Calculated properties

NaInCl4 in Pbcn by r²SCAN+rVV10 → heat of formation -1.69 eV per atom
yuanjiangite (AuSn) by HSE06 → heat of formation -0.13 eV per atom; vs experiment: formation enthalpy = -30.8 kJ/mol (solution calorimetry)
Ag8 Au3 Pd1 in No. 10 by r2SCAN → heat of formation -0.07 eV per atom
Co1 Cs1 I4 Na1 in No. 11 by r²SCAN+U+rVV10 → heat of formation -1.05 eV per atom